{"formula": "LaPoF", "sg": "P63/mmc", "xc": "r2SCAN+rVV10", "V/N [Å^3/atom]": 25.1}
{"formula": "K2CrO4", "sg": "C2/m", "xc": "r2SCAN meta-GGA", "V/N [Å^3/atom]": 16.6, "experiment": "K2CrO4 (Pnma): volume = 16.84 Å³/atom (diffraction)"}